First-principles data

Within DFT-LDA, spinel Co₃O₄ is found to have a μ_spin(Co) of 1.85 μ_B. When it is measured, the ordered moment is 3.26 μB (for Co²⁺ on the tetrahedral site, at 4.2 K, by neutron diffraction).